Simulation summary

1. IrSi3P2 (space group P1): r2SCAN (remark: signs depend on the cell's orientation) electro-optic tensor element r43 -0.14 pm/V, electro-optic tensor element r51 -0.11 pm/V, electro-optic tensor element r32 -0.10 pm/V, electro-optic tensor element r42 -0.09 pm/V, electro-optic tensor element r13 0.06 pm/V, electro-optic tensor element r23 0.04 pm/V
2. La2Au4AlGe3 (space group P-4m2): r2SCAN ρ × λ (worst axis) 28.7 ×10⁻¹⁶ Ω m²
3. TiBi4 (space group P4/mcc): r2SCAN+rVV10 DOS(EF) (with SOC) 0.59 per eV per atom
4. Rb2MgPa2Se6 (space group C2/m): r2SCAN+rVV10 NN Mg–Se separation 2.80 Å, NN Pa–Se separation 2.87 Å, NN Rb–Se separation 3.43 Å
5. zircon-type CaCrO4, La-on-Ca substitution (La_{Ca}): HSE06 (remark: further charges may be stable) ε(1+/0) − Ev 2.92 eV, donor ionization energy (1+/0) 0.78 eV
6. orthorhombic InAlPSb (space group P2221, no. 17): r2SCAN electron band mass 0.13 m_0
7. amorphous Ta2O5, interstitial Cl, mean over sites, Fermi level at the valence band's top, against Cl2 molecules: HSE06 (remark: this method failed its lab check; a learned potential made the glass) E_f (q = +1) -1.06 eV, E_f (q = 0) 1.59 eV, E_f (q = -1) 3.12 eV
8. orthorhombic C7H7N3O3 (space group Pmn21, no. 31): r2SCAN+rVV10 average net Bader charge per C atom 0.34 e, average net Bader charge per H atom 0.15 e, average net Bader charge per O atom -0.59 e, average net Bader charge per N atom -0.57 e
9. orthorhombic CuGa2O(SeO3)3 (space group Pmna, no. 53), Cu/Ga site exchange, charge: 0: r2SCAN ΔE for site exchange of a nearby atom pair -0.24 eV
10. HfZr2Se6 (space group P-31m): r2SCAN+rVV10 E_exf per unit area 18.9 meV/Å², energy of exfoliation 78 meV atom⁻¹, ionisation energy of the monolayer 5.95 eV
11. orthorhombic Ba3SrSn2 (space group Ibam, no. 72): r2SCAN calculated E_gap 0.23 eV
12. orthorhombic CaRhAu (space group Imma, no. 74): r2SCAN average net Bader charge per Ca atom 1.38 e, average net Bader charge per Rh atom -0.61 e, average net Bader charge per Au atom -0.77 e
13. Ni2(SO4)3 (space group C2/c): r2SCAN+U average volume per atom 11.8 A^3/atom
14. orthorhombic Y6Ni2Al (space group Immm, no. 71): r2SCAN ħω_p 1.60 eV, rms Fermi velocity ⟨v_F²⟩^(1/2) 1.59 ×10⁵ m/s, interconnect figure of merit ρλ 35.0 ×10⁻¹⁶ Ω m², minimum plasma frequency 1.49 eV, ωp,max 1.78 eV, ρλ product along the best axis 29.5 ×10⁻¹⁶ Ω m²
15. tetragonal Au2CuAl (space group I-4m2, no. 119): r2SCAN ρ × λ (worst axis) 15.6 ×10⁻¹⁶ Ω m²
16. CaSn2Sb (space group P4/mmm): PET-OMat-S (machine-learned potential) elastic constant C44 10.05 GPa, Hill-averaged Poisson ratio 0.385, polycrystalline longitudinal sound velocity 3.107 km s⁻¹, transverse wave speed cT in a polycrystalline solid 1.345 km s⁻¹, ΘD (elastic) 149.5 K
17. monoclinic Hf4InAl (space group C2/m, no. 12): r2SCAN ρ × λ (worst axis) 38.7 ×10⁻¹⁶ Ω m²
18. rhombohedral Cd4ZnSe5 (space group R3m, no. 160): Boltzmann equation in r2SCAN+rVV10 relative coherence contribution to the lattice thermal conductivity at 300 K (BTE, r2SCAN) 3.27 %, anisotropy factor κ_lat(max)/κ_lat(min) at T = 300 K from the BTE with the r2SCAN meta-GGA 1.18, smallest eigenvalue of the κL tensor at 300 K (r2SCAN-BTE) 3.68 W/(m K), mean fractional phonon linewidth at T = 300 K from r²SCAN Boltzmann transport calculations 2.30 %, average lattice thermal conductivity at 300 K from the Boltzmann transport equation with r2SCAN 4.13 W/(m K)
19. monoclinic MgSi (space group P21/m, no. 11): r2SCAN interband part of Im ε(ω) at a photon energy of 3 eV 25, interband part of Im ε(ω) at a photon energy of 5 eV 7.4
20. orthorhombic BaAuScTe3 (space group Pnma, no. 62): r2SCAN+rVV10 shifted to the HSE06 gap calculated onset energy in excess of the band gap Eg 0.23 eV, photon energy hν at the 10 per micron onset of direct absorption 2.11 eV, α at 589 nm (direct transitions only) 9.8 per μm, photovoltaic efficiency limit of a 0.5 μm film from direct optical transitions 20.8 %
21. triclinic Fe2P2O7 (space group P-1, no. 2): r2SCAN+U electric field gradient (EFG) Vzz at iron nuclei 15.1 ×10²¹ V/m², EFG asymmetry parameter η at the Fe site 0.45, electric field gradient (EFG) Vzz at phosphorus nuclei 6.52 ×10²¹ V/m², EFG asymmetry parameter η at the P site 0.02
22. triclinic SeS (space group P1, no. 1): r2SCAN+rVV10 shifted to the HSE06 gap calculated onset energy in excess of the band gap Eg 0.26 eV, photon energy hν at the 10 per micron onset of direct absorption 2.61 eV, α at 589 nm (direct transitions only) 0.00 per μm, photovoltaic efficiency limit of a 0.5 μm film from direct optical transitions 11.3 %
23. Gd3Y13O24 (space group C2), at 300 K: r2SCAN median mean free path (MFP) of heat-conducting phonons 140 nm, median heat-carrier speed 3.2 km s⁻¹, thermal-conductivity-weighted median phonon lifetime 32 ps
24. trigonal RbSrBiF6 (space group P3m1, no. 156): a learned potential, on a structure that the potential relaxed and DFT didn't volume after relaxation with a machine-learning interatomic potential instead of DFT 17.54 A^3/atom, formation energy from a machine-learning potential on its own relaxed structure without DFT relaxation -3.090 eV per atom, energy relative to competing phases from a machine-learning potential, on a geometry optimized with the potential but not with DFT 77 meV atom⁻¹
25. MgBe3O4 (space group Cm): mBJ (remark: doubtful) hole effective mass (harmonic mean over directions) 2.086 m_0
26. rhombohedral KCuF6 (space group R-3m, no. 166): r2SCAN energy above the convex hull 45 meV atom⁻¹, cohesive energy Ec 2.88 eV per atom, crystallographic density Dx 3.19 g cm⁻³
27. scheelite-type HfGeO4, electron trapped by its own lattice distortion: r2SCAN trapping energy 0.56 eV, depth of the level below the bottom of the conduction band 2.04 eV, energy cost of the lattice distortion 1.48 eV, activation energy for hopping 0.48 eV
28. Ca2Mg5Zn4 (space group Immm): r2SCAN 3d-projected electron count per Zn site in the occupied bands 10, band center ε_3d − EF of occupied Zn states -7.47 eV
29. tetragonal LaFeRhGe2(103) (space group I-4m2, no. 119), Fe-terminated, with Ge beneath and, on the other side, Rh-terminated, with Ge beneath: r2SCAN surface energy averaged over both terminations 1.13 J/m², mean surface stress (fxx + fyy)/2 (tension positive) 0.5 N/m
30. orthorhombic Zn(H2PO2)2 (space group Pmma, no. 51): r2SCAN+rVV10 shifted to the HSE06 gap refractive index along the a axis at 589 nm 1.65, n (E ∥ b, λ = 589 nm) 1.65, refractive index for 589 nm light polarised parallel to the c-axis 1.66
31. monoclinic BaSnS2 (space group P21/c, no. 14): revPBE average volume per atom 32.2 A^3/atom; vs expt.: volume 28.57 Å³/atom (diffraction)
32. Al4Bi3As (space group P-43m), temperature: 900, bands: hse06, carriers: electrons, doping: 19: AMSET without the carriers' screening of phonons (r2SCAN's bands fitted to HSE06's, without spin-orbit coupling) Fröhlich scattering fraction for electrons in the impurity-free crystal at 900 K 86 %, 1/τ_POP (electrons, pure crystal, 900 K) 13.1 per ps, σ (AMSET, ne = 10¹⁹ cm⁻³, T = 900 K) 1004 S/cm, Seebeck coefficient calculated with AMSET at 900 K and an electron concentration of 10¹⁹ cm⁻³ -124 uV/K